Measured properties

When WRh3 (MgCd3 type, P63/mmc, 8 atoms per cell, ordered by annealing at 1200 C, X-ray diffraction) is measured, the volume of the conventional unit cell is 112 Å³, or 14.00 Å³ per atom.
When LiGaMo2O8 (P-1, 24 atoms per cell, 293 K, diffraction) is measured, the volume of the conventional unit cell is 310.4 Å³, or 12.93 Å³ per atom.
Researchers measured SrSi2 (P4132, Z = 4, single crystal, 295 K, single-crystal X-ray diffraction) and found that its volume of the conventional unit cell is 279.2 Å³, or 23.27 Å³ per atom.
When LiIn (NaTl type, Fd-3m, 16 atoms per cell, 300 K) is measured, the volume of the conventional unit cell is 312.5 Å³, or 19.53 Å³ per atom.
When Na2S (Fm-3m, Z = 4) is measured, the volume of the conventional unit cell is 279.4 Å³, or 23.28 Å³ per atom.
Researchers measured SmSI (R-3m, hexagonal axes, 18 atoms per cell) and found that its volume of the conventional unit cell is 584.2 Å³, or 32.46 Å³ per atom.
When HgI (HgCl type, I4/mmm, 8 atoms per cell) is measured, the volume of the conventional unit cell is 282.7 Å³, or 35.33 Å³ per atom.
When Nb3Ge (A15, Pm-3n, 8 atoms per cell, prepared from the melt, probably Ge-deficient) is measured, the volume of the conventional unit cell is 138.2 Å³, or 17.27 Å³ per atom.